{"formula": "tantalum diselenide", "case": "2D form, bilayer, parallel stacking, Se over Se", "xc": "HSEsol", "theoretical E_gap [eV]": 0.0}
{"formula": "Gd6Cu2ZnAg3 intermetallic", "sg": "I4mm", "xc": "r2SCAN", "theoretical E_gap [eV]": 0.0}
{"formula": "Ag9Cu intermetallic", "sg": "P4/mmm", "xc": "HSE03", "theoretical E_gap [eV]": 0.0}
{"formula": "GdUH2I4", "sg": "P-6m2", "xc": "HSE06", "theoretical E_gap [eV]": 1.6}
{"formula": "AlB2-type magnesium diboride", "sg": "P6/mmm", "observed": "band gap 0 eV (a metal, no gap)", "xc": "vdW-DF3-opt2", "theoretical E_gap [eV]": 0.0}
{"formula": "sodium strontium rhenium oxide NaSr2ReO6", "sg": "P21/c", "xc": "HSE06", "theoretical E_gap [eV]": 3.6}
{"formula": "sodium platinum sulfide Na2PtS2", "sg": "Immm", "case": "uniaxial strain ∥ [010]: +0.8%", "xc": "PBEsol", "theoretical E_gap [eV]": 0.6}
{"formula": "gallium titanium vanadium selenide GaTi3VSe8", "sg": "R3m", "xc": "HSE06", "theoretical E_gap [eV]": 0.5}